DFT results

crystal & space group & system & method & electronic heat capacity coefficient γ [mJ/(mol K²)] & measured \\
\hline
CrB$_{2}$ & No. 194 & - & PBEsol+DMFT & 3.345 & CrB2 (P6/mmm): Sommerfeld coefficient = 12.99 mJ/(mol K²) (at a low temperature, from the heat capacity, on a single crystal) \\
Sc$_{4}$Rh$_{2}$Ga(0001) & No. 166 & slab thickness = 7.3 Å & PBEsol+DMFT & 8.519 & - \\
NbNi$_{3}$Te$_{4}$ & No. 215 & - & PBEsol+DMFT & 37.976 & - \\
Fe$_{2}$Ru$_{9}$Ag & No. 123 & - & PBEsol+DMFT & 54.66 & - \\
NbNi2Al & P4/mmm & (110) surface, 9.8 Å film & PBEsol+DMFT & 9.000 & - \\
YFeC$_{2}$ & No. 129 & in the unit cell of LuFeC$_{2}$ & PBEsol+DMFT & 11.256 & - \\
NbCoNO & P4/nmm & - & PBEsol+DMFT & 8.112 & - \\
MoAl$_{2}$ & No. 59 & - & PBEsol+DMFT & 2.733 & - \\
IrCo2 & C2/m & (001) surface, 17.5 Å film & PBEsol+DMFT & 36.27 & - \\
Mg$_{2}$PdGaO$_{6}$ & No. 146 & - & PBEsol+DMFT & 27.06 & - \\
Ti6IrCo & I4/mmm & - & PBEsol+DMFT & 38.424 & - \\
V$_{2}$Se & No. 129 & [001] axis strained by +2.4%, remaining dimensions unchanged & PBEsol+DMFT & 8.688 & - \\